First-principles data

Q: What does LDA give for B1 LiF?
A: The linear CTE α_avg (300 K) is 27.41 ppm/°C, the average Grüneisen parameter at room temperature is 1.643, the constant-pressure heat capacity (Cp) at room temperature is 40.88 J/(mol K) and the entropy at 298.15 K is 32.52 J/(mol K).
Experimentally, it has a linear thermal expansion coefficient of 37 10⁻⁶/K (273 to 373 K), a Grüneisen parameter of 1.66, a heat capacity of 41.9 J/(mol K) (rock-salt, 298 K) and a standard entropy of 35.66 J/(mol K) (single crystal, 298.15 K, low-temperature calorimetry).

Task: estimate the PET-OMAD-S (machine-learned potential) result for γ-MgAgSb.
Answer: linear CTE α_avg (300 K) 19.78 ppm/°C, average Grüneisen parameter at room temperature 2.076, constant-pressure heat capacity (Cp) at room temperature 74.76 J/(mol K) and entropy at 298.15 K 121.50 J/(mol K)
As measured, MgAgSb (F-43m) has a linear thermal expansion coefficient of 21 10⁻⁶/K (300 to 693 K, high-temperature powder X-ray diffraction).

Task: estimate the PBEsol result for cubic AlP.
Answer: linear CTE α_avg (300 K) 2.877 ppm/°C, average Grüneisen parameter at room temperature 0.449, constant-pressure heat capacity (Cp) at room temperature 41.32 J/(mol K) and entropy at 298.15 K 42.48 J/(mol K)
Experimentally, it has a linear thermal expansion coefficient of 4.5 10⁻⁶/K (zinc blende), a heat capacity of 42.04 J/(mol K) (298.15 K) and a standard entropy of 11.3 cal/(mol K) (298 K).

Task: estimate the PET-OMAD-S (machine-learned potential) result for B2 IrAl.
Answer: linear CTE α_avg (300 K) 8.413 ppm/°C, average Grüneisen parameter at room temperature 2.066, constant-pressure heat capacity (Cp) at room temperature 45.30 J/(mol K) and entropy at 298.15 K 54.54 J/(mol K)

Q: What does PET-OMAD-S (machine-learned potential) give for Pb in Fm-3m, no. 225?
A: The linear CTE α_avg (300 K) is 31.48 ppm/°C, the average Grüneisen parameter at room temperature is 2.679, the constant-pressure heat capacity (Cp) at room temperature is 26.73 J/(mol K) and the entropy at 298.15 K is 64.96 J/(mol K).
In the lab, it shows a linear thermal expansion coefficient of 29 10⁻⁶/K (293 K, selected literature value), a Grüneisen parameter of 2.73 (298 K, from thermal expansion data), a heat capacity of 26.5 J/(mol K) (293 K, approximate) and a standard entropy of 15.5 cal/(mol K) (298 K, heat capacity integration).

Task: estimate the PBEsol result for VW in Pm-3m, no. 221.
Answer: linear CTE α_avg (300 K) 5.787 ppm/°C, average Grüneisen parameter at room temperature 1.683, constant-pressure heat capacity (Cp) at room temperature 47.10 J/(mol K) and entropy at 298.15 K 57.38 J/(mol K)

Q: What does PET-OMAD-S (machine-learned potential) give for zinc-blende InAs in F-43m?
A: The linear CTE α_avg (300 K) is 6.106 ppm/°C, the average Grüneisen parameter at room temperature is 0.705, the constant-pressure heat capacity (Cp) at room temperature is 47.78 J/(mol K) and the entropy at 298.15 K is 78.44 J/(mol K).
Measurements on it find a linear thermal expansion coefficient of 4.5 10⁻⁶/K (zincblende, 300 K), a Grüneisen parameter of 0.57 (high-temperature value, thermal expansion), a heat capacity of 47.4 J/(mol K) (zincblende) and a standard entropy of 75.7 J/(mol K) (single crystal, 298 K).

Task: estimate the PET-OMAD-S (machine-learned potential) result for cubic BaCl2.
Answer: linear CTE α_avg (300 K) 30.51 ppm/°C, average Grüneisen parameter at room temperature 2.313, constant-pressure heat capacity (Cp) at room temperature 77.31 J/(mol K) and entropy at 298.15 K 127.71 J/(mol K)
As measured, BaCl2 (Pnma) has a heat capacity of 75.14 J/(mol K) and a standard entropy of 123.68 J/(mol K).

Q: What does PET-OMAD-S (machine-learned potential) give for zinc-blende InSb in F-43m?
A: The linear CTE α_avg (300 K) is 0.533 ppm/°C, the average Grüneisen parameter at room temperature is 0.064, the constant-pressure heat capacity (Cp) at room temperature is 48.34 J/(mol K) and the entropy at 298.15 K is 87.58 J/(mol K).
Experiment gives it a linear thermal expansion coefficient of 5.04 10⁻⁶/K (I, single crystal, 300 K), a Grüneisen parameter of 0.8, a heat capacity of 12.3 cal/(mol K) (298 K, calorimetry) and a standard entropy of 86.2 J/(mol K) (298.15 K).

Q: What does PET-OMAD-S (machine-learned potential) give for Mg3ZnSe4 in P-43m, no. 215?
A: The linear CTE α_avg (300 K) is 5.416 ppm/°C, the average Grüneisen parameter at room temperature is 0.523, the constant-pressure heat capacity (Cp) at room temperature is 186.16 J/(mol K) and the entropy at 298.15 K is 278.48 J/(mol K).

Q: What does PET-OMAD-S (machine-learned potential) give for rock-salt TiN in Fm-3m?
A: The linear CTE α_avg (300 K) is 5.709 ppm/°C, the average Grüneisen parameter at room temperature is 1.477, the constant-pressure heat capacity (Cp) at room temperature is 36.92 J/(mol K) and the entropy at 298.15 K is 30.80 J/(mol K).
When TiN (Fm-3m) is measured, the linear thermal expansion coefficient is 9.35 10⁻⁶/K (298 to 1373 K), the heat capacity is 37.07 J/(mol K) (rock-salt, 298 K) and the standard entropy is 30.3 J/(mol K) (cubic, 298 K).

Task: estimate the PET-OMAD-S (machine-learned potential) result for Na2In2Se3S in Cm, no. 8.
Answer: linear CTE α_avg (300 K) 22.71 ppm/°C, average Grüneisen parameter at room temperature 1.601, constant-pressure heat capacity (Cp) at room temperature 198.24 J/(mol K) and entropy at 298.15 K 309.44 J/(mol K)

Task: estimate the PBEsol result for fcc Cu.
Answer: linear CTE α_avg (300 K) 14.22 ppm/°C, average Grüneisen parameter at room temperature 2.033, constant-pressure heat capacity (Cp) at room temperature 24.25 J/(mol K) and entropy at 298.15 K 31.33 J/(mol K)
Measurements on Cu (Fm-3m) find a linear thermal expansion coefficient of 17 10⁻⁶/K (annealed), a Grüneisen parameter of 1.96 (fcc, 298 K, from expansion, compressibility and heat capacity), a heat capacity of 24.3 J/(mol K) (293 K) and a standard entropy of 33.15 J/(mol K) (native copper, 298 K).

Task: estimate the PBEsol result for B1 RbCl.
Answer: linear CTE α_avg (300 K) 37.79 ppm/°C, average Grüneisen parameter at room temperature 1.615, constant-pressure heat capacity (Cp) at room temperature 51.70 J/(mol K) and entropy at 298.15 K 95.30 J/(mol K)
In the lab, it shows a linear thermal expansion coefficient of 40.2 10⁻⁶/K (295 K, compiled room-temperature measurements), a Grüneisen parameter of 1.53 (298.15 K, thermodynamic), a heat capacity of 52.3 J/(mol K) (298.15 K) and a standard entropy of 95.9 J/(mol K) (298.15 K, evaluated compilation).

Task: estimate the PBEsol result for cubic ZnS.
Answer: linear CTE α_avg (300 K) 6.492 ppm/°C, average Grüneisen parameter at room temperature 0.799, constant-pressure heat capacity (Cp) at room temperature 45.12 J/(mol K) and entropy at 298.15 K 58.46 J/(mol K)
When it is measured, the linear thermal expansion coefficient is 6.36 10⁻⁶/K (zincblende, 300 K), the Grüneisen parameter is -0.14 (zincblende, low-temperature limit, from thermal expansion), the heat capacity is 10.8 cal/(mol K) (sphalerite, 298 K) and the standard entropy is 57.7 J/(mol K) (298 K, more stable of two crystalline forms).

Q: What does PBE give for rock-salt TiC in Fm-3m?
A: The linear CTE α_avg (300 K) is 6.028 ppm/°C, the average Grüneisen parameter at room temperature is 1.619, the constant-pressure heat capacity (Cp) at room temperature is 34.98 J/(mol K) and the entropy at 298.15 K is 25.36 J/(mol K).
As measured, it has a linear thermal expansion coefficient of 7.4 10⁻⁶/K (mean value), a heat capacity of 7.987 cal/(mol K) (B1) and a standard entropy of 5.79 cal/(mol K) (S(298.15 K) - S(0 K)).

Task: estimate the PET-OMAD-S (machine-learned potential) result for face-centered cubic Rh (at 5 GPa).
Answer: linear CTE α_avg (300 K) 7.907 ppm/°C, average Grüneisen parameter at room temperature 2.529, constant-pressure heat capacity (Cp) at room temperature 23.66 J/(mol K) and entropy at 298.15 K 28.76 J/(mol K)
Experiment gives Rh (Fm-3m) at ambient pressure a Grüneisen parameter of 2.29 (298 K), a heat capacity of 24.98 J/(mol K) (298 K) and a standard entropy of 31.5 J/(mol K) (298.15 K, evaluated compilation). Experiment gives Rh (fcc, Fm-3m) at ambient pressure a linear thermal expansion coefficient of 8.5 10⁻⁶/K (293 to 373 K).

Q: What does PET-OMAD-S (machine-learned potential) give for chalcopyrite CuAlS2 in I-42d, no. 122?
A: The linear CTE α_avg (300 K) is 6.444 ppm/°C, the average Grüneisen parameter at room temperature is 0.846, the constant-pressure heat capacity (Cp) at room temperature is 87.16 J/(mol K) and the entropy at 298.15 K is 108.60 J/(mol K).

Q: What does PBEsol give for Na in P63/mmc (remark: doubtful)?
A: The linear CTE α_avg (300 K) is 55.10 ppm/°C, the α⊥c(300 K) is 42.40 ppm/°C, the linear thermal expansion coefficient parallel to the c axis at room temperature is 80.52 ppm/°C, the average Grüneisen parameter at room temperature is 1.124, the constant-pressure heat capacity (Cp) at room temperature is 26.25 J/(mol K) and the entropy at 298.15 K is 48.19 J/(mol K).
As measured, Na (Im-3m) has a linear thermal expansion coefficient of 72 10⁻⁶/K (295 K), a linear thermal expansion coefficient of 71 10⁻⁶/K, a Grüneisen parameter of 1.3 and a standard entropy of 51.2 J/(mol K) (298 K). As measured, Na (bcc, Im-3m) has a linear thermal expansion coefficient of 70.6 10⁻⁶/K and a heat capacity of 6.74 cal/(mol K) (293 K).

Q: What does PBEsol give for LuRu in Pm-3m, no. 221?
A: The linear CTE α_avg (300 K) is 9.263 ppm/°C, the average Grüneisen parameter at room temperature is 1.686, the constant-pressure heat capacity (Cp) at room temperature is 50.36 J/(mol K) and the entropy at 298.15 K is 80.36 J/(mol K).

Task: estimate the PBEsol result for ScAlRh2 in P4/mmm, no. 123.
Answer: linear CTE α_avg (300 K) 8.905 ppm/°C, average Grüneisen parameter at room temperature 1.844, constant-pressure heat capacity (Cp) at room temperature 93.00 J/(mol K) and entropy at 298.15 K 110.32 J/(mol K)

Q: What does PET-OMAD-S (machine-learned potential) give for KNa3Mg4Sb4 in I4mm?
A: The linear CTE α_avg (300 K) is 28.32 ppm/°C, the average Grüneisen parameter at room temperature is 1.548, the constant-pressure heat capacity (Cp) at room temperature is 297.8 J/(mol K) and the entropy at 298.15 K is 469.1 J/(mol K).

Q: What does PET-OMAD-S (machine-learned potential) give for diamond-cubic Ge in Fd-3m (at 3 GPa)?
A: The linear CTE α_avg (300 K) is 4.418 ppm/°C, the average Grüneisen parameter at room temperature is 0.587, the constant-pressure heat capacity (Cp) at room temperature is 23.05 J/(mol K) and the entropy at 298.15 K is 32.26 J/(mol K).
In experiments on Ge (Fd-3m) at ambient pressure, the Grüneisen parameter is 0.76 (high-temperature value, thermal expansion) and the heat capacity is 23.4 J/(mol K) (293 K, listed as c_v). In experiments on Ge (cubic, Fd-3m) at ambient pressure, the linear thermal expansion coefficient is 5.7 10⁻⁶/K. In experiments on Ge (diamond cubic, Fd-3m) at ambient pressure, the standard entropy is 7.432 cal/(mol K) (298.15 K).

Task: estimate the PBE result for MgTe in Fm-3m.
Answer: linear CTE α_avg (300 K) 21.48 ppm/°C, average Grüneisen parameter at room temperature 1.995, constant-pressure heat capacity (Cp) at room temperature 50.04 J/(mol K) and entropy at 298.15 K 82.02 J/(mol K)
In experiments on MgTe (phase not stated), the standard entropy is 74.48 J/(mol K) (298.15 K).

Task: estimate the LDA result for rock-salt KBr in Fm-3m.
Answer: linear CTE α_avg (300 K) 31.50 ppm/°C, average Grüneisen parameter at room temperature 1.543, constant-pressure heat capacity (Cp) at room temperature 50.96 J/(mol K) and entropy at 298.15 K 91.16 J/(mol K)
When KBr (Fm-3m) is measured, the linear thermal expansion coefficient is 43 10⁻⁶/K (293 to 333 K), the Grüneisen parameter is 1.46 (NaCl structure, thermodynamic), the heat capacity is 52.3 J/(mol K) (298 K) and the standard entropy is 95.94 J/(mol K) (single crystal, 298.15 K, adiabatic calorimetry).

Q: What does PET-OMAD-S (machine-learned potential) give for Y2SeS in P4/mmm, no. 123?
A: The linear CTE α_avg (300 K) is 10.18 ppm/°C, the average Grüneisen parameter at room temperature is 1.621, the constant-pressure heat capacity (Cp) at room temperature is 95.00 J/(mol K) and the entropy at 298.15 K is 131.84 J/(mol K).

Q: What does PBEsol give for rock salt SrO in Fm-3m, no. 225?
A: The linear CTE α_avg (300 K) is 12.79 ppm/°C, the average Grüneisen parameter at room temperature is 1.639, the constant-pressure heat capacity (Cp) at room temperature is 45.74 J/(mol K) and the entropy at 298.15 K is 54.66 J/(mol K).
In the lab, it shows a linear thermal expansion coefficient of 13.5 10⁻⁶/K (NaCl type), a Grüneisen parameter of 1.743 (rock salt, 298 K, thermodynamic, from expansion, bulk modulus and heat capacity), a heat capacity of 44.8 J/(mol K) (298.15 K) and a standard entropy of 54.4 J/(mol K) (298 K).

Task: estimate the PBEsol result for HfTi3Ni4Sn4 in P-43m.
Answer: linear CTE α_avg (300 K) 8.368 ppm/°C, average Grüneisen parameter at room temperature 1.559, constant-pressure heat capacity (Cp) at room temperature 281.3 J/(mol K) and entropy at 298.15 K 358.9 J/(mol K)

Q: What does PBE give for TiNbH4 in P4/mmm, no. 123?
A: The linear CTE α_avg (300 K) is 5.207 ppm/°C, the average Grüneisen parameter at room temperature is 1.174, the constant-pressure heat capacity (Cp) at room temperature is 58.380 J/(mol K) and the entropy at 298.15 K is 63.12 J/(mol K).

Q: What does PBEsol give for B2 NiAl (at 5 GPa)?
A: The linear CTE α_avg (300 K) is 10.14 ppm/°C, the average Grüneisen parameter at room temperature is 1.842, the constant-pressure heat capacity (Cp) at room temperature is 45.18 J/(mol K) and the entropy at 298.15 K is 49.08 J/(mol K).
As measured, NiAl (CsCl type, Pm-3m) at ambient pressure has a standard entropy of 12.93 cal/(mol K) (298 K). As measured, NiAl (Pm-3m) at ambient pressure has a linear thermal expansion coefficient of 14.8 10⁻⁶/K (mean up to 800 C) and a heat capacity of 45.9 J/(mol K) (300 K).

Task: estimate the PET-OMAD-S (machine-learned potential) result for MgZnO2 in Cm, no. 8.
Answer: linear CTE α_avg (300 K) 3.401 ppm/°C, average Grüneisen parameter at room temperature 0.484, constant-pressure heat capacity (Cp) at room temperature 77.44 J/(mol K) and entropy at 298.15 K 77.00 J/(mol K)

Task: estimate the PBEsol result for rutile GeO2 in P4_2/mnm, no. 136.
Answer: linear CTE α_avg (300 K) 5.588 ppm/°C, average Grüneisen parameter at room temperature 1.217, constant-pressure heat capacity (Cp) at room temperature 52.38 J/(mol K) and entropy at 298.15 K 42.42 J/(mol K)
In experiments on it, the linear thermal expansion coefficient is 4.51 10⁻⁶/K (tetragonal, 300 K, directional average), the Grüneisen parameter is 1.166 (rutile, 293 K, thermal, from Hill average bulk modulus, ultrasonic pulse), the heat capacity is 50.166 J/(mol K) (tetragonal, 298 K) and the standard entropy is 9.5 cal/(mol K) (tetragonal, 298 K).